First-principles data

Within r²SCAN shifted to the HSE06 gap, Zr3Pd4Bi2Sb2 [I-42m] is found to have a static index of refraction (electronic only) of 4.23, an ε_inf of 17.9, a refractive index at 589 nm of 5.49, a birefringence Δn at long wavelengths of 0.119, a birefringence at 589 nm of 0.365 and a direct absorption onset at α = 1 μm⁻¹ of 1.34 eV.
Within r²SCAN, ordered Hf2CuAs0.5P0.5 [Pm] is found to have a principal EFG component Vzz at the As site of 3.23 ×10²¹ V/m², a (Vxx − Vyy)/Vzz at the As site of 0.13, a magnitude of the As quadrupole coupling constant of 24.3 MHz, a highest zero-field quadrupole resonance frequency of the As nuclei of 12.2 MHz, a principal EFG component Vzz at the P site of 1.34 ×10²¹ V/m² and a (Vxx − Vyy)/Vzz at the P site of 0.50.
monolayer antimonene on Ni(100) was studied in r²SCAN+rVV10 with HSE06 band edges (remark: this method failed a lab check: a barrier's change between two contacts, against spectra), where its electron injection barrier equals 0.934 eV and its hole injection barrier equals 0.535 eV.
C4H8N2O2S [P-1] was studied in HSE06+D3, where its atomic volume equals 9.5 Å^3/atom. Measurements on it find a volume of 9.64 Å³/atom (173 K, diffraction).
SrZnNpO5 [C2/c] was studied in r²SCAN, where its computed energy band gap equals 1.95 eV.
Indium on the cadmium site (In_Cd) in Cd4Al6MoO16 [I-43m] was studied in HSE06, where its transition level ε(1+/0) measured from the VBM equals 4.05 eV, its donor ionization energy (1+/0) equals 0.69 eV, its acceptor ionization energy (0/1-) equals 4.44 eV and its transition level ε(0/1-) measured down from the CBM equals 0.31 eV.
O vacancy in HfAs2O7 [P21/c] (site 4e at 0.46 0.07 0.36) was studied in r²SCAN with HSE06 band edges (remark: further charges may be stable), where its transition level ε(2+/0) measured from the VBM equals 2.08 eV and its transition level ε(2+/0) measured down from the CBM equals 4.16 eV.
3R graphite (carbon) was studied in r²SCAN+rVV10, where its modulus of elasticity in shear equals 121 GPa, its Young's modulus E equals 292 GPa, its ν equals 0.20, its ρ_calc equals 2.28 g/cc, its B equals 37.7 GPa and its universal anisotropic index equals 104. In experiments on C (diamond, Fd-3m), the shear modulus is 533.4 GPa (isotropic average), the Young's modulus is 1100 GPa (bulk), the Poisson's ratio is 0.07 (CVD) and the bulk modulus is 443 GPa. In experiments on C (phase not stated), the density is 3.52 g/cm³ (single crystal, 298 K, listed as crystal).
DyCrTeO6 [P-31c] was studied in r²SCAN+U, where its bulk modulus equals 166 GPa.
Ti on Al's site in Al2Si2O7 [C2/c] was studied in r²SCAN with HSE06 band edges, where its full width at half maximum of the emission band at 300 K for hole capture at charge 0 equals 0.79 eV.
TlAg2VS4 [I-42m] was studied in r²SCAN shifted to the HSE06 gap, where its computed blueshift of the absorption onset from the bandgap equals 0.00 eV, its direct absorption onset at α = 10 μm⁻¹ equals 1.21 eV, its linear absorption coefficient (direct transitions, 589 nm) equals 21 per μm and its maximum theoretical PV efficiency for a 0.5-micrometer-thick absorber (direct absorption only) equals 26.0 %.
The (010) surface plane of ordered ZnTe0.75S0.25 [Pmn2_1] was studied in r²SCAN, where its surface energy σ equals 0.30 J/m².
The (101) surface plane of chalcopyrite ZnSiSb2 was studied in r²SCAN+rVV10, where its surface energy σ equals 0.71 J/m².
Within r²SCAN+rVV10 with HSE06 band edges, hydrogen at an interstitial site (H_i) in Rb2AgAs3Se6 [P2_1/c] (growth conditions giving the lowest defect formation energy) is found to have a formation energy at the VBM for charge state +1 of 0.45 eV, a formation energy at the VBM for charge state 0 of 1.84 eV and a formation energy at the VBM for charge state -1 of 2.43 eV.
Dy2Y2Ir3 [R-3m] was studied in r²SCAN, where its ρ_calc equals 11.48 g/cc, its E_hull (compound itself excluded from the hull) equals -4 meV atom⁻¹ and its N(EF) equals 0.42 per eV per atom.
Within r²SCAN+SOC, LaNi4Cu [P-6m2] is found to have a MAE density of -0.16 MJ/m³, a magnetic anisotropy energy (MAE) of -0.021 meV per magnetic atom and a μ₀M_spin of 0.14 T.
Sr2NiAu [Amm2] was studied in r²SCAN, where its ΔHf equals -0.36 eV/atom.
Within PBEsol, Bi4Se3 [C2/m] is found to have a ρ_calc of 8.427 g/cc, a mean nearest-neighbour distance of 2.941 Å, a unit cell dimension a of 7.228 Å, a lattice constant b of 4.183 Å, a c-axis lattice parameter of 14.19 Å and a lattice angle β of the conventional cell of 99.70 degrees.
NbNi2 [Cmcm] was studied in r²SCAN+SOC, where its electronic density of states near the Fermi level (within about 0.4 eV) equals 0.596 states/eV per atom.
Within r²SCAN, MgBeS2 [I-42d] (evaluated at temperature T = 300 K) is found to have a lattice thermal conductivity (kL) of 24 W/mK, a phonon thermal conductivity of the isotopically pure crystal of 25 W/mK, a phonon thermal conductivity for a grain size of 100 nm of 12 W/mK, a thermal diffusivity due to phonons of 13 mm²/s, a constant-volume heat capacity of 1.85 MJ/(m³ K) and a specific-heat-weighted anharmonic phonon linewidth in percent of frequency of 0.60.
Nb2FePtSn2 [I-42d] was studied in r²SCANh, where its computed Eg (direct) equals 1.326 eV.
lanthanum diarsenide [P2_1/c] was studied in r²SCAN+rVV10, where its energy separation between the two highest valence bands equals 0.53 eV.
Within r²SCAN, InSe [I4/mmm] is found to have an In 5s orbital occupancy per atom of 1.2, an indium 5s band centre (filled states only, Fermi level at zero) of -5.29 eV, an In 5p orbital occupancy per atom of 1.6, a Se 4p orbital occupancy per atom of 4.5 and a selenium 4p band centre (filled states only, Fermi level at zero) of -2.86 eV.
Pd2NiIn4 [R-3m] (on the lattice of Pd2NiSn4) was studied in PBEsol, where its frequency of the lowest Γ-point optical mode (negative values denote imaginary frequencies) equals 72.18 1/cm.